crystal, symmetry, case, functional, result, experiment
Gd3ZnAlS7, P63, "(10-10) surface, ending in half a plane of Zn over S, from the bulk band edges", hybrid DFT (HSE06), surface ionization energy 6.4 eV, -
hexagonal ordered ScTe0.5S0.5, P63/mmc, -, DFT (r2SCAN), plasma frequency 2.16 eV; rms Fermi velocity 3.56 ×10⁵ m/s; resistivity times mean free path 44.1 ×10⁻¹⁶ Ω m²; lowest plasma frequency 1.52 eV; highest plasma frequency 2.42 eV; resistivity times mean free path along best axis 35.9 ×10⁻¹⁶ Ω m², -
monoclinic Ba1 O9 Si4, C2, -, DFT (PBEsol), mean electron mass 0.58 m_e, -
SrCuPuSe4, P21/m, -, DFT (r2SCAN), volume 24 Å³/atom, -
tetragonal Ru2 Sb2 Y1, I4/mmm, -, DFT (r2SCAN), field gradient Vzz (Sb) 13.8 ×10²¹ V/m²; field gradient's asymmetry (Sb) 0.00; quadrupole coupling size (Sb) 181 MHz; highest NQR line (Sb) 54.4 MHz, -
orthorhombic Li4 P4 Sr3, Immm, -, DFT (r2SCAN), "electrons per atom (filled shells, P 3p) 4.7; band centre from the valence band top (filled shells, P 3p) -2.04 eV", -
tetragonal In1 Mg2 Nb1 Rh4, P4/mmm, -, DFT (r2SCAN), "electrons per atom (filled shells, Nb 4d) 4.0; band centre from the Fermi level (filled shells, Nb 4d) -3.56 eV; electrons per atom (filled shells, Rh 4d) 8.5; band centre from the Fermi level (filled shells, Rh 4d) -2.92 eV; electrons per atom (filled shells, In 5s) 1.2; band centre from the Fermi level (filled shells, In 5s) -6.91 eV", -
monoclinic Ca1 Ge1 O8 P2, C2/c, at 300 K, DFT (r2SCAN), lattice thermal conductivity 4.2 W/(m K); isotopically pure lattice thermal conductivity 4.2 W/(m K); lattice thermal conductivity in 100 nm grains 3.3 W/(m K); lattice thermal diffusivity 1.8 mm²/s; isochoric heat capacity 2.31 MJ/(m³ K); heat capacity weighted anharmonic linewidth percent of frequency 2.0, -
tetragonal sodium gallate (NaGaO2), I-42d, -1% biaxial strain in the (100) plane, DFT (LDA), "energy relative to the unstrained cell 1.236 meV/atom; mean in-plane stress, positive in tension -1.404 GPa", -
tetragonal Cd1 I6 In4, P4/mnc, -, r2SCAN+rVV10, energy above hull 3 meV/atom; cohesive energy 2.45 eV/atom; density 5.66 g/cm³; formation energy with spin-orbit coupling -0.554 eV/atom, -
ZrNiAs, Cmcm, "+1.6% biaxial strain in the (001) plane, other dimensions held", r2SCAN+D3(BJ), mean distance to the nearest neighbour 2.422 Å; shortest distance from As to its first shell of neighbours 2.241 Å; longest distance from As to its first shell of neighbours 2.241 Å, -
orthorhombic zinc germanium phosphide (ZnGeP2), Pna21, -, MACE-MPA-0 (machine-learned potential), volume 21 Å³/atom, ZnGeP2 (I-42d): volume 20.05 Å³/atom (diffraction)